Computed values

With DFT-r2SCAN, we obtain for La16O16S8Se3Tc (Cm) an E_f of -3.05 eV/atom.
With r2SCAN+rVV10, we obtain for LaCuPI (R-3m) an E_f of -1.22 eV/atom.
With DFT-r2SCAN, we obtain for CaCr6Sn (Pmma) an E_f of -0.06 eV/atom.
Experiment gives YF3 (Pnma) a formation enthalpy of -4.452 eV per atom (at 298 K). With DFT-r2SCAN, we obtain for YF3 (yttrium fluoride) (P-3c1) an E_f of -4.46 eV/atom.
With DFT-r2SCAN, we obtain for GaNiRh3 (Cmcm) an E_f of -0.26 eV/atom.
With r2SCAN+rVV10, we obtain for AgBa2Sb (Amm2) an E_f of -0.81 eV/atom.
Calculations on AsHoOZn (P4/nmm) with DFT-r2SCAN yield an E_f of -2.06 eV/atom.
With PET-MAD-S 1.6 (machine-learned potential), we obtain for Ag2S5Sc2Zn (Cm) an E_f of -1.23 eV/atom.
Calculations on Ge4La2Sc3 (P21/c) with DFT-r2SCAN yield an E_f of -0.97 eV/atom.
Calculations on Ba2In2MgP4 (C2/m) with r2SCAN+rVV10 yield an E_f of -0.84 eV/atom.
With r2SCAN+rVV10, we obtain for K2Np2PuS6 (C2/m) an E_f of -1.92 eV/atom.
With DFT-r2SCAN, we obtain for CuNiPdSb (F-43m) an E_f of -0.12 eV/atom.
With DFT-r2SCAN, we obtain for Cs3La(N3)6 (P-1) an E_f of -0.16 eV/atom.
Calculations on Ba4O12PtTi3 (P3m1) with DFT-r2SCAN yield an E_f of -2.99 eV/atom.
With r2SCAN+U+rVV10, we obtain for Ni(PF6)2 (P-1) an E_f of -2.68 eV/atom.
Calculations on LiO3Ru (C2/m) with RPA@r2SCAN yield an E_f of -1.25 eV/atom.